Task: estimate the SevenNet-0 (machine-learned potential) result for Pb₅Se₄Te [R3̄m].
Answer: lowest Γ-point phonon frequency excluding acoustic modes (imaginary reported as negative) 25.59 cm^-1

Task: estimate the DFT (r2SCAN) result for SnZnAgNaS₄ [I4̄].
Answer: lowest Γ-point phonon frequency excluding acoustic modes (imaginary reported as negative) 47.76 cm^-1, direction-averaged optical dielectric constant 5.346 and n_∞ (orientational average) 2.312

Q: What does DFT-PBEsol give for Al₂Fe₂La₂C [C2/m] ((001)-plane biaxial strain: +0.8%)?
A: The lowest Γ-point phonon frequency excluding acoustic modes (imaginary reported as negative) is 101.3 cm^-1.

Task: estimate the PET-OMat-S (machine-learned potential) result for Ag₄SrBa₃Se₆ [Cm] ((100)-plane biaxial strain: -0.5%).
Answer: lowest Γ-point phonon frequency excluding acoustic modes (imaginary reported as negative) 35.00 cm^-1

Q: What does DFT-PBEsol give for AlAs [P4₂/mnm] (-2.4% axial strain in the [110] direction)?
A: The lowest Γ-point phonon frequency excluding acoustic modes (imaginary reported as negative) is 19.62 cm^-1, the directionally averaged lattice thermal conductivity κ_L at 300 K is 20.31 W m⁻¹ K⁻¹, the κ_lat ⊥ c at 300 K is 17.14 W m⁻¹ K⁻¹, the phonon thermal conductivity along the c-axis at 300 K is 26.65 W m⁻¹ K⁻¹ and the mean κ_lat of the monoisotopic crystal at T = 300 K is 20.31 W m⁻¹ K⁻¹.
Experiment gives unstrained AlAs (F-43m) a thermal conductivity of 0.91 W/(cm K) and a thermal conductivity of 91 W/(m K) (300 K, handbook value). Experiment gives unstrained AlAs (sphalerite, F-43m) a thermal conductivity of 84 W/(m K) (300 K).

Task: estimate the DFT (r2SCAN) result for MnPdLaGe₂ [I4̄m2] ((110)-plane biaxial strain: +2%).
Answer: lowest Γ-point phonon frequency excluding acoustic modes (imaginary reported as negative) 68.13 cm^-1

Task: estimate the DFT (r2SCAN) result for ZnB2GeO6 [R-3].
Answer: lowest Γ-point phonon frequency excluding acoustic modes (imaginary reported as negative) 174.2 cm^-1

Q: What does GFN1-xTB (tight binding) give for Be₅STe₄ [R3m]?
A: The lowest Γ-point phonon frequency excluding acoustic modes (imaginary reported as negative) is 57.52 cm^-1.

Task: estimate the MACE-MPA-0 (machine-learned potential) result for 3R-InAgO₂ (-1% axial strain in the [112̄0] direction).
Answer: lowest Γ-point phonon frequency excluding acoustic modes (imaginary reported as negative) 74.07 cm^-1

Q: What does DFT-PBEsol give for CdHgSe2 [Cm] (+1.5% biaxial strain in the (001) plane)?
A: The lowest Γ-point phonon frequency excluding acoustic modes (imaginary reported as negative) is 22.53 cm^-1.

Task: estimate the DFT (LDA) result for HgF [I4/mmm].
Answer: lowest Γ-point phonon frequency excluding acoustic modes (imaginary reported as negative) 46.55 cm^-1

Task: estimate the PET-OMat-S (machine-learned potential) result for MnHgCd₂S₄ [R3m] (remark: not the ground state).
Answer: lowest Γ-point phonon frequency excluding acoustic modes (imaginary reported as negative) 24.78 cm^-1